Crystal  Symmetry  Case  Theory  Remark  Result  measured
Co2NiAl  P4/mmm  -  r²SCAN  -  density of states within about 0.2 eV of the Fermi level 0.648 states/eV per atom; mean Fermi velocity 2.561 10⁵ m/s; spin polarisation near the Fermi level -63.72 %; largest spin moment on one atom 1.686 μB  -
BaHg  Pm3̄m  -  isotropic Eliashberg theory in r2SCAN  -  superconducting temperature by isotropic Eliashberg theory in r2SCAN 0.4 K  superconducting temperature 2.32 K (CsCl type)
Sc₃MgO  Cm  -  r²SCAN  -  magnetisation 0.11 T; spin polarisation at Fermi level 15 %  -
Rb₂O₂H₂SeCl₄  Cmc2₁  -  r²SCAN  -  rms displacement at 298 K (H, a) 0.344 Å; rms displacement at 298 K (H, b) 0.317 Å; rms displacement at 298 K (H, c) 0.280 Å; rms displacement at 298 K (Se, a) 0.145 Å; rms displacement at 298 K (Se, b) 0.139 Å; rms displacement at 298 K (Se, c) 0.135 Å  -
Ba₆IrPt₂  R3̄  -  r²SCAN  -  unscreened plasma energy of free electrons 1.86 eV; least unscreened plasma energy over polarisations 1.74 eV; lowest plasmon 6.51 eV; sunlight absorbed by an opaque piece 59 %; daylight through a 10 nm film 48 %; width of hyperbolic range 0.00 eV  -
Cd₂SnO₄(010)  C2/m  8.2 Å thin film  r2SCAN+rVV10  -  surface electron affinity 4.85 eV  -
RbCuAg₂TeSe  Cm  -  LDA  -  energy of formation -0.28 eV per atom  -
Ba₂Zn₃Ge  Fmmm  -  r²SCAN  -  volume 28.0 Å³ per atom  -
SnNbI₆  C2/m  -  r2SCAN+rVV10 shifted to the HSE06 gap  -  calculated onset above band gap 0.13 eV; onset of direct absorption at 10 per μm 1.40 eV; direct absorption at 589 nm 12 per μm; efficiency of an ideal solar cell 0.5 μm thick by direct absorption 25.9 %  -
CuC₂N₃  Pnma  pressurized to 12 GPa  r²SCAN  -  longest distance from C to its first shell of neighbours 1.285 Å; change in volume -27.41 %  -
SrZrPdTe₃(010)  P2₁/m  8.2 Å thin film  revTPSS  -  surface ionization energy 4.42 eV  -
Ba4Bi2O  I4mm  Bi on O's site  r2SCAN+rVV10 with HSE06 band edges  further charges may be stable  transition level below conduction band (+3/+1) 0.68 eV  -
MgAg₃Al₃  R3̄  -  r²SCAN  -  reflectance (450 nm) 63 %; reflectance (550 nm) 50 %; reflectance (633 nm) 45 %; reflectance (650 nm) 45 %  -
Zr2Pd9Ag  P4/mmm  -  r²SCAN  -  plasma frequency 3.76 eV; rms Fermi velocity 4.87 ×10⁵ m/s; resistivity times mean free path 20.4 ×10⁻¹⁶ Ω m²; lowest plasma frequency 1.65 eV; highest plasma frequency 4.46 eV; resistivity times mean free path along best axis 15.2 ×10⁻¹⁶ Ω m²  -
Cs₂Hg₂I₄Br₂·H₂O  Pc  -  r2SCAN+rVV10  -  electron density of states mass 0.39 m_e; effective density of conduction states at 300 K 6.1e+18 per cm³; distance to the next conduction band 0.64 eV; hole mass 2.5 m_e; hole density of states mass 2.9 m_e; effective density of valence states at 300 K 1.2e+20 per cm³  -
La₂NiSn₂  C2/m  -  r²SCAN  -  volume 27.5 Å³ per atom  -
Fe₃Al₂Si₄(001) (Cmcm) on top of AlGaN₂(010) (Pmc2₁) [wurtzite (10-10)]  -  -  r2SCAN+rVV10 with HSE06 band edges  this method failed a lab check: a barrier's change between two metals on one substrate  electron barrier 2.06 eV; hole barrier 2.32 eV  -
Ca2RuIrO6  C2/m  -  r²SCAN  -  mean electron mass 1.80 electron masses  -
Ti4Ru7Ge6  Im-3m  -  r²SCAN  -  interband ε2 (3 eV) 21; interband ε2 (5 eV) 9.0  -
TcMn₆Os  Amm2  double counting: fixed, kelvin: 600  PBEsol+DMFT at 600 K with a fixed double counting, paramagnetic  -  paramagnet's gap by DMFT 0.0 eV; paramagnet's largest lasting local moment along one axis by DMFT 3.00 μB; largest instantaneous local moment along one axis by DMFT 3.36 μB  -
Sr₂Rh₄AgSn₃  P4̄m2  -  r²SCAN  -  states at the Fermi level 0.40 per eV per atom  -
LiBaIrF6  P-31c  -  r²SCAN  -  volume 15.5 Å³ per atom  -
WMo₂Te₂Se₄  P3m1  -  r2SCAN + SOC  -  valence spin splitting 430 meV; conduction spin splitting 16 meV  -
C₁₆H₂₂Cl₆F₂N₂Sn  P1̄  -  r2SCAN+rVV10  -  calculated least direct gap with spin-orbit coupling 3.08 eV  optical gap 4.24 eV